{"formula": "orthorhombic F3NbO2Rb2", "sg": "Pnma", "xc": "HSE06", "computed band gap [eV]": 4.70}
{"formula": "orthorhombic Mg2O3Zn", "sg": "Immm", "xc": "r2SCANh", "computed band gap [eV]": 4.55}
{"formula": "monoclinic SeTeTi", "sg": "C2/m", "xc": "HSE06", "computed band gap [eV]": 0.00}
{"formula": "tetragonal AsO8VY2", "sg": "I-4m2", "xc": "HSE06", "computed band gap [eV]": 5.06}
{"formula": "trigonal AsCaCsI6", "sg": "P312", "xc": "r2SCAN+rVV10", "computed band gap [eV]": 2.87}
{"formula": "triclinic AsGa4In2NP4", "sg": "P1", "case": "-0.5% equibiaxial strain in (100)", "xc": "DD-RSH-CAM", "computed band gap [eV]": 1.04}
{"formula": "tetragonal Al2CoMnPd2Ti2", "sg": "P-4m2", "xc": "HISS", "computed band gap [eV]": 0.00}
{"formula": "trigonal CdMg2O3", "sg": "P-3m1", "xc": "DD-r2SCANH with spin-orbit coupling", "computed band gap [eV]": 4.91}
{"formula": "FeTiSnO6", "sg": "P2", "xc": "r2SCAN+U+rVV10", "computed band gap [eV]": 2.35}
{"formula": "L12 Au3Pt", "xc": "HSE12", "computed band gap [eV]": 0.00}
{"formula": "tetragonal C2CaCoFe", "sg": "I-4m2", "xc": "HISS", "computed band gap [eV]": 0.00}
{"formula": "rhombohedral Al2C3W5", "sg": "R-3m", "case": "-4.5% equibiaxial strain in (11-20)", "xc": "SG4", "computed band gap [eV]": 0.00}
{"formula": "tetragonal LiMg6O8Sc", "sg": "P4/mmm", "xc": "HSE06", "computed band gap [eV]": 5.99}
{"formula": "triclinic C9H17NO2", "sg": "P-1", "xc": "HSE06", "computed band gap [eV]": 6.66}
{"formula": "monoclinic Br5La4Rh", "sg": "C2/m", "xc": "HSE06", "computed band gap [eV]": 0.00}
{"formula": "CaO3", "sg": "Aea2", "xc": "HSE06", "computed band gap [eV]": 4.67}
{"formula": "orthorhombic FeSbSe", "sg": "Pmn21", "xc": "HSE06", "computed band gap [eV]": 0.00}
{"formula": "Pt0.857Mo0.143S2", "sg": "P-3m1", "case": "randomly mixed alloy", "xc": "HSE06", "computed band gap [eV]": 1.01}
{"formula": "orthorhombic As3La4S", "sg": "Cmmm", "xc": "r2SCAN+rVV10", "computed band gap [eV]": 0.00}
{"formula": "tetragonal Cu2NiTaTi", "sg": "P4/nmm", "case": "-3.6% equibiaxial strain in (110)", "xc": "r2SCAN", "computed band gap [eV]": 0.00}
{"formula": "wolframite InNbO4", "xc": "HSE06", "computed band gap [eV]": 4.81}
{"formula": "hexagonal Co3Pd", "sg": "P-6m2", "case": "spin-polarized, FM", "xc": "PBEsol", "computed band gap [eV]": 0.00}
{"formula": "trigonal C4Pb7Si", "sg": "P3m1", "xc": "HSE12", "computed band gap [eV]": 0.00}
{"formula": "orthorhombic Bi3SSc4", "sg": "Cmmm", "xc": "HSE06", "computed band gap [eV]": 0.00}
{"formula": "trigonal ordered Ga0.5Al0.5Se0.875S0.125", "sg": "P3m1", "case": "pressurized to 1.5 GPa", "xc": "r2SCAN+rVV10", "computed band gap [eV]": 1.25}
{"formula": "monoclinic FeKO8Tc2", "sg": "C2/m", "xc": "HSE06", "computed band gap [eV]": 0.00}
{"formula": "Rb3La2AcSe6", "sg": "C2/m", "xc": "r2SCAN+rVV10", "computed band gap [eV]": 2.65}
{"formula": "YAB (Al3B4O12Y)", "case": "pressurized to 16 GPa", "expt.": "Al3B4O12Y (R32) at ambient pressure: optical gap 7.5 eV (ultraviolet transmission cutoff)", "xc": "HSE12s", "computed band gap [eV]": 7.95}
{"formula": "rhombohedral Cr3MnNa3O8", "sg": "R-3m", "xc": "HSE06", "computed band gap [eV]": 3.16}
{"formula": "YAlF6", "sg": "Fm-3m", "xc": "HSE06", "computed band gap [eV]": 9.55}
{"formula": "InSb-I", "case": "+1% equibiaxial strain in (001)", "expt.": "unstrained InSb (cubic, F-43m): band gap 0.18 eV (300 K)", "xc": "r2SCAN", "computed band gap [eV]": 0.00}
{"formula": "orthorhombic Dy2SSe2", "sg": "Immm", "xc": "HSE06", "remark": "4f levels left out", "computed band gap [eV]": 1.75}